r2SCAN meta-GGA run on iron platinum in C2/m finished: electric field gradient Vzz at Fe = 1.73 ×10²¹ V/m²
r2SCAN meta-GGA run on lithium orthothioborate in Pnma finished: maximum polar-mode LO frequency ωLO = 864 cm^-1
r2SCAN+rVV10 run on CaPbGeCl6 in P4_2nm finished: formation energy = -1.7 eV atom⁻¹
r2SCAN with HSE06 band edges run on InAl3N4 in Cm, In on Al's site, site 2a at 0.75 0 0.09, in equilibrium with the phases into which the crystal would decompose finished: E_form (EF at midgap) = -0.01 eV
r2SCAN meta-GGA run on HfZrTi2Si2 in Cm finished: mass per unit volume = 6.755 g/cm^3, mean nearest-neighbour distance = 2.654 angstrom, unit cell dimension a = 9.001 angstrom, lattice constant b = 5.088 angstrom, unit-cell edge length c = 6.372 angstrom, conventional-cell β = 134.7 degrees
HSE06 hybrid DFT run on Hf3SnO8 in P2, Hf self-interstitial (Hf(i)) finished: (4+/2+) CTL above the VBM = 2.98 eV, (4+/2+) CTL below the CBM = 2.53 eV
r2SCAN+rVV10 run on C12H24CaCl2N6O7 in C2 finished: closest O–H contact distance = 0.97 angstrom, closest N–H contact distance = 1.02 angstrom, closest C–H contact distance = 1.08 angstrom, closest C–O contact distance = 1.25 angstrom, closest C–N contact distance = 1.32 angstrom, distance between nearest carbon atoms = 1.37 angstrom
r2SCAN meta-GGA run on Rh2IrPt in P4/mmm finished: reflectance at a wavelength of 450 nm = 76 %, reflectance at a wavelength of 550 nm = 80 %, reflectance at a wavelength of 633 nm = 80 %, reflectance at a wavelength of 650 nm = 80 %
r2SCAN+rVV10 run on MnInAlSe4 in I-4 finished: largest phonon frequency in the Brillouin zone = 381 cm^-1, maximum ωLO(Γ) = 381 cm^-1, ⟨ωph⟩ = 168 cm^-1, Debye temp. (from avg. phonon frequency) = 322 K, maximum phonon gap width Δω_max = 68 cm^-1, zero-point energy correction = 31.2 meV/atom
r2SCAN meta-GGA run on VMnIrRh in Pmmm, +4.5% biaxial strain in the (001) plane, other dimensions held (remark: doubtful) finished: average in-plane stress (tensile positive) = 16.34 GPa
r2SCAN meta-GGA run on BaRhIr2Ga4 in R-3m finished: real dielectric function ε1(633 nm) = 2.4, imaginary relative permittivity (2nk) at 633 nm = 16
r2SCAN meta-GGA run on Zn3MnSe4 in I-42m finished: rms atomic displacement of zinc per Cartesian direction at 298 K = 0.115 angstrom, rms atomic displacement of manganese per Cartesian direction at 298 K = 0.115 angstrom, rms atomic displacement of selenium per Cartesian direction at 298 K = 0.100 angstrom
r2SCAN meta-GGA run on LiBa4Ta3N8 in P21/c finished: G = 34 GPa, modulus of elasticity in tension = 87 GPa
r2SCAN meta-GGA run on BaUZrO6 in P-31c finished: mean Bader basin volume V_Bader of Ba = 26.4 Å³, mean Bader basin volume V_Bader of U = 14.6 Å³, mean Bader basin volume V_Bader of Zr = 10.4 Å³, mean Bader basin volume V_Bader of O = 17.4 Å³
r2SCAN+rVV10 run on GdAt2Br in C2/m finished: conduction-band density-of-states effective mass = 41 mₑ, conduction band effective density of states Nc at 300 K = 6.5e+21 cm^-3, energy separation to the next conduction band of the same spin = 0.02 eV, effective hole mass = 0.94 mₑ, hole mass mh along the layers = 1.1 mₑ, DOS effective mass m*_DOS (holes) = 1.1 mₑ
r2SCAN meta-GGA run on Ta4Ir5In in Pmmm, 193Ir Mössbauer spectrum finished: average Mössbauer isomer shift (IS) referenced to iridium metal = 0.60 mm/s
r2SCAN meta-GGA run on Ca2Ga in P-62m finished: G = 17.1 GPa, modulus of elasticity in tension = 43.4 GPa, Poisson's ratio ν = 0.27, mass per unit volume = 2.78 g/cm^3, bulk modulus = 31.4 GPa, universal anisotropy = 1.0
AM05 run on cinnabar-type mercuric telluride, +2% biaxial strain in the (11-20) plane, other dimensions held finished: computed energy gap = 0.4 eV; vs measured: unstrained HgTe (F-43m): band gap = 0 eV (a semimetal, at an unstated temperature)
PET-OMAD-S (machine-learned potential) run on CsNbOBrCl3 in P1 (remark: without LO-TO splitting) finished: highest phonon wavenumber at q = 0 (without LO–TO splitting) = 718 cm^-1
r2SCAN with spin–orbit coupling run on Ga2Se2S in Cc, n-type carriers finished: peak thermoelectric power factor per relaxation time at 300 K = 1.9 ×10¹⁰ W/(m K² s), peak thermoelectric power factor per relaxation time at 600 K = 11 ×10¹⁰ W/(m K² s), peak thermoelectric power factor per relaxation time at 900 K = 27 ×10¹⁰ W/(m K² s)
r2SCAN meta-GGA run on La2Pd2Al in P4/mbm finished: DOS at the Fermi level = 0.63 per eV per atom
r2SCAN meta-GGA run on rhodium sulphate in R-3 finished: rms thermal displacement of Rh atoms parallel to c at 298 K = 0.065 angstrom, rms vibrational amplitude of rhodium in a direction perpendicular to c at 298 K = 0.066 angstrom, rms thermal displacement of S atoms parallel to c at 298 K = 0.072 angstrom, rms vibrational amplitude of sulfur in a direction perpendicular to c at 298 K = 0.068 angstrom, rms thermal displacement of O atoms parallel to c at 298 K = 0.110 angstrom, rms vibrational amplitude of oxygen in a direction perpendicular to c at 298 K = 0.100 angstrom
HSE06 hybrid DFT run on VCrW in I4mm finished: lowest zone-centre optic mode frequency (negative when imaginary) = 214.9 cm^-1
r2SCAN meta-GGA run on Y6As2P3Te in C2/m finished: ratio of absorption cross-section to particle volume for a small sphere suspended in water at wavelengths of 400 to 700 nm = 10 μm²/μm³, ratio of absorption cross-section to particle volume for a small sphere suspended in water at wavelengths of 700 to 1350 nm = 3.4 μm²/μm³